{"formula": "(001) MgO3Ti surface", "sg": "P-1, #2", "case": "10.1-Å-thick slab", "xc": "HSE06 hybrid DFT", "calculated smallest direct gap [eV]": 5.279, "experimental value": "bulk MgO3Ti (R-3): band gap 3.7 eV (298 K)"}
{"formula": "Ag2F6GaLi", "sg": "Fm-3m, #225", "case": "fixed K2LiGaF6 cell", "xc": "r2SCAN meta-GGA", "calculated smallest direct gap [eV]": 3.019}
{"formula": "ordered Sn0.5Ge0.5Se", "sg": "P2_1/m, #11", "case": "two-dimensional structure, 2 layers thick", "xc": "HISS", "calculated smallest direct gap [eV]": 1.952}
{"formula": "CaMg3Se4", "sg": "Cm, #8", "case": "under an applied pressure of 3 GPa", "xc": "HSEsol", "calculated smallest direct gap [eV]": 2.763}
{"formula": "GaIn2N5Y2", "sg": "R-3m, #166", "xc": "DD-PBE0+SOC", "calculated smallest direct gap [eV]": 2.119}
{"formula": "Na3SSe3V", "sg": "R3m, #160", "xc": "HSE12s", "calculated smallest direct gap [eV]": 2.932, "shear modulus (Hill average) [GPa]": 3.44, "Young's modulus (Hill average) [GPa]": 9.12, "elastic constant C11 [GPa]": 12.38, "elastic constant C12 [GPa]": 4.88, "elastic constant C13 [GPa]": 7.90}
{"formula": "Mg3Zn2Se2Te3", "sg": "R3m", "case": "+3% biaxial strain in the (10-10) plane, other dimensions held", "xc": "HSE06 hybrid DFT", "calculated smallest direct gap [eV]": 1.632}
{"formula": "I4InLi2Tl", "sg": "P2/m, #10", "xc": "GAM", "calculated smallest direct gap [eV]": 2.482}
{"formula": "Al2GaP3", "sg": "P3m1, #156", "xc": "GW (G₀W₀@PBE)", "calculated smallest direct gap [eV]": 2.939}
{"formula": "Cd2MgO7Zn4", "sg": "Cm, #8", "case": "+1% equibiaxial strain in (001), other strain components zero", "xc": "PBE0", "calculated smallest direct gap [eV]": 3.084, "energy relative to the unstrained cell [meV/atom]": 2.424, "mean in-plane stress, positive in tension [GPa]": 3.534}
{"formula": "BaMgSe4Ti", "sg": "P4/nbm, #125", "xc": "DFT (PBEsol)", "calculated smallest direct gap [eV]": 1.954}
{"formula": "ordered CdS0.5Te0.5", "sg": "Pmn2_1, #31", "xc": "r²SCAN+D3(BJ)+SOC", "calculated smallest direct gap [eV]": 0.782}
{"formula": "C", "sg": "C2/m, #12", "xc": "HSE06 hybrid DFT", "calculated smallest direct gap [eV]": 5.935, "experimental value": "C (diamond, Fd-3m): smallest direct gap 7.35 eV"}
{"formula": "Ge2NiPtZr2", "sg": "P-4m2, #115", "xc": "MS2", "calculated smallest direct gap [eV]": 0.733}
{"formula": "NaScCdH6", "sg": "P-6", "xc": "r²SCAN+SOC", "calculated smallest direct gap [eV]": 3.394}
{"formula": "ordered YAl0.5In0.5I4", "sg": "P-1, #2", "xc": "evGW@r²SCAN", "calculated smallest direct gap [eV]": 2.550}
{"formula": "ordered Rb1.5KLi0.5As", "sg": "R-3m, #166", "case": "fixed Rb3K2LiSb2 cell", "xc": "r2SCAN meta-GGA", "calculated smallest direct gap [eV]": 0.709}
{"formula": "BaAl2Hf2O8", "sg": "P-3", "case": "on the lattice of BaAl2Ti2O8", "xc": "evGW0@PBEsol", "calculated smallest direct gap [eV]": 6.610}
{"formula": "Se2Zr", "sg": "P2_1/m, #11", "xc": "revTPSS", "calculated smallest direct gap [eV]": 0.931, "experimental value": "Se2Zr (P-3m1): smallest direct gap 1.61 eV"}
{"formula": "(11-20) ordered In0.5Ga1.5NSb surface", "sg": "R3m, #160", "case": "5.7-Å-thick slab", "xc": "DFT (PBEsol)", "remark": "doubtful: the gap is so narrow that the bands may be crossed or inverted", "calculated smallest direct gap [eV]": 0.475}
{"formula": "BiTeO", "sg": "I4/mmm", "xc": "HSE06 hybrid DFT", "remark": "doubtful", "calculated smallest direct gap [eV]": 0.921}
{"formula": "Br3ClH3I2Li3", "sg": "Cm, #8", "case": "under biaxial strain of -0.5% in the (001) plane", "xc": "DFT (PBEsol)", "calculated smallest direct gap [eV]": 3.832}
{"formula": "Mg3Te7Zn4", "sg": "Cm, #8", "xc": "M05-2X", "calculated smallest direct gap [eV]": 4.797}
{"formula": "Cl6KV", "sg": "F-43m, #216", "case": "uniaxial [111] strain of +1%", "xc": "HSE06 hybrid DFT", "calculated smallest direct gap [eV]": 2.010, "energy relative to the unstrained cell [meV/atom]": 0.035, "uniaxial stress, positive in tension [GPa]": 0.062}